Calculated properties

Calculations on Tl$_2$GeI$_4$ [P2$_1$2$_1$2] with r2SCAN+rVV10 yield a min ω$_{opt}$(Γ) of 19 cm-1 and a max. Gamma-point phonon frequency (incl. LO/TO splitting) of 155 cm-1.
Calculations on CuNi(TeO3)2 [P21/m] with r2SCAN yield a ΔE$_f$ of -0.99 eV atom⁻¹.
With HSE06, we obtain for KSnAs [P63mc] a theoretical electronic band gap of 0.93 eV. In experiments on KSnAs (P63mc), the band gap is 0.65 eV (powder, diffuse reflectance).
With r2SCAN, we obtain for LuNi$_2$Si$_3$ [I4/mmm] a cell volume per atom of 14.5 Å3/atom.
With r2SCAN, we obtain for UGa$_2$ [P6/mmm] a mass density of 9.82 g/cm3, an energy above the convex hull of competing phases of -36 meV/atom, an atomisation energy per atom of 4.10 eV atom⁻¹ and a density of states at the Fermi level of 0.64 per eV per atom. In experiments on UGa2 (P6/mmm), the density is 10.3 g/cm³ (AlB2 type, 298 K, X-ray density, X-ray diffraction).
Calculations on Ra$_3$PbO [Pm$\bar{3}$m] with r2SCAN+rVV10 yield a ΔE$_f$ of -1.45 eV atom⁻¹.
Calculations on CsFe$_2$O$_3$F [P6$_3$22] with PBE yield a mass density of 3.74 g/cm3, an energy above the convex hull of competing phases of 0 meV/atom and an atomisation energy per atom of 4.67 eV atom⁻¹.
With PBEsol, we obtain for InGa$_2$PBi$_2$ [I$\bar{4}$m2] (+1.5% biaxial strain in the (001) plane) a lattice parameter a of 4.385 Å, a cell length c of 18.48 Å, a mass density of 6.570 g/cm3, a ⟨d$_{NN}$⟩ of 2.630 Å, a shortest P–X distance (X in the first shell) of 2.500 Å and a maximum distance from P to its first-shell neighbors of 2.500 Å.
Calculations on the yttrium bismuth copper sulfide YBiCu₂S₄ [P2/m] with r2SCAN yield a mass density of 5.37 g/cm3, an energy above the convex hull of competing phases of 34 meV/atom and an atomisation energy per atom of 4.20 eV atom⁻¹.
Calculations on yttrium tantalate (YTaO$_4$) [I4$_1$/amd] with PBEsol yield a bulk modulus B of 137 GPa.
Calculations on BaTi$_2$Nb$_2$O$_6$ [P4/mmm] with r2SCAN+rVV10 yield a cell volume per atom of 12.4 Å3/atom.
With r2SCAN+U, we obtain for cobalt tetrafluoride (CoF$_4$) [P2$_1$/c] (element: Li) a mean binding energy of lithium in the interstices of 6.64 eV atom⁻¹, a mean lithium intercalation potential of 6.64 V, a ΔV/V$_0$ on Li insertion of 2.3 %, a moles of Li atoms taken up per mole of host formula units of 0.5 and a decomposition energy after filling with lithium (negative if stable) of 25 meV/atom.